Calculated properties

compound & symmetry & system & functional & remark & result & experiment \\
\hline
SrAc2Si2O8 & R-3m & - & r2SCAN+rVV10 & - & net magnetic moment μ 0.00 μB per atom & - \\
Al$_3$GaAs$_4$ & No. 121 & temperature: 300 & Boltzmann equation in r2SCAN & - & Tr(κ$_L$)/3 (r2SCAN, T = 300 K) 47.2 W m⁻¹ K⁻¹; lowest directional κ$_L$ at 300 K (r2SCAN, phonon BTE) 46.13 W m⁻¹ K⁻¹; max/min LTC anisotropy at 300 K (DFT-r2SCAN + BTE) 1.04; mean relative spectral width of the phonon modes at 300 K from Boltzmann transport theory at the r²SCAN level 0.30 %; off-diagonal share of the lattice thermal conductivity at 300 K from r2SCAN Boltzmann transport 0.00 % & - \\
AlIn$_4$P$_3$Sb$_2$ & No. 44 & - & r2SCAN meta-GGA & - & orientationally averaged effective hole mass (harmonic average) 0.121 m_0 & - \\
C$_6$H$_{11}$I$_3$N$_2$O & No. 14 & - & PET-OMat-S (machine-learned potential) & - & average volume per atom 15.9 A^3/atom & volume = 13.64 Å³/atom (150 K, diffraction) \\
PtZnBa$_3$O$_6$ & No. 167 & - & r2SCAN meta-GGA & - & shear modulus G 39.9 GPa; E 107 GPa; lateral contraction ratio ν 0.34; ρ$_{calc}$ 7.52 g/cm3; inverse volume compressibility 111 GPa; universal anisotropy 1.2 & - \\
GaPdSr$_2$N & No. 11 & - & r2SCAN meta-GGA & - & interband ε$_2$ at 3 eV 7.1; interband ε$_2$ at 5 eV 3.3 & - \\
In0.8125Al0.1875P/Cd0.4375Mg0.5625Se on ZnSe0.375Te0.625(110) & - & - & HSE06 + spin-orbit coupling & - & ΔE$_v$ (first layer relative to the second layer) 0.840 eV; calculated band gap of the first layer 1.502 eV; calculated band gap of the second layer 2.468 eV & - \\
La$_2$BaSe$_3$ & No. 164 & +1.2% shear strain between [11-20] and [0001] & DFT (PBEsol) & - & lowest q = 0 optical phonon frequency ν$_{opt}$ (minus sign if imaginary) 73.99 cm⁻¹ & - \\
Sn$_3$ZnAg$_{12}$ & No. 123 & - & r2SCAN meta-GGA & - & nearest-neighbour Ag–Ag distance 2.82 Å; distance between the nearest silver and zinc atoms 2.82 Å; distance between the nearest silver and tin atoms 2.97 Å & - \\
SnTlIF$_2$ & No. 11 & - & r2SCAN+rVV10 & - & calculated E$_g$^dir (with SOC) 2.57 eV & - \\
BiCs$_3$ & No. 225 & - & r2SCAN+rVV10 & - & shear modulus G 5.5 GPa; E 14.2 GPa; lateral contraction ratio ν 0.30; ρ$_{calc}$ 5.15 g/cm3; inverse volume compressibility 11.9 GPa; universal anisotropy 6.4 & density = 4.92 g/cm³ (β) \\
kotulskite (PdTe) & - & - & r2SCAN meta-GGA & - & unit-cell edge length a 4.183 Å; unit cell dimension c 5.734 Å; ρ$_{calc}$ 8.944 g/cm3; mean distance to the closest neighbouring atom 2.809 Å; shortest Te nearest-neighbour distance 2.809 Å; longest Te bond length in the first coordination shell 2.809 Å & a = 4.14 Å (NiAs type), density = 9.18 g/cm³ (kotulskite, nickeline type) \\
Sc6S5 & C2/m & - & r2SCAN meta-GGA & - & shear modulus G 52.4 GPa; E 133 GPa; lateral contraction ratio ν 0.27; ρ$_{calc}$ 3.48 g/cm3; inverse volume compressibility 95.7 GPa; universal anisotropy 0.71 & - \\
ZnCdSeTe & No. 156 & -1.5% biaxial strain in the (0001) plane & PET-MAD-S 1.6 (machine-learned potential) & without LO-TO splitting & ω$_{max}$(Γ) 222 cm⁻¹ & - \\
C$_3$H$_8$N$_4$O$_2$ & No. 14 & - & r2SCAN+rVV10 shifted to the HSE06 gap & - & long-wavelength index of refraction 1.70; high-frequency dielectric constant 2.89; optical constant n at 589 nm 1.74; long-wavelength Δn 0.376; 589 nm birefringence 0.429; Abbe no. 24 & - \\
Hf3Zn & Pm-3m & - & PET-OMat-S (machine-learned potential) & - & lowest q = 0 optical phonon frequency ν$_{opt}$ (minus sign if imaginary) 119.5 cm⁻¹ & - \\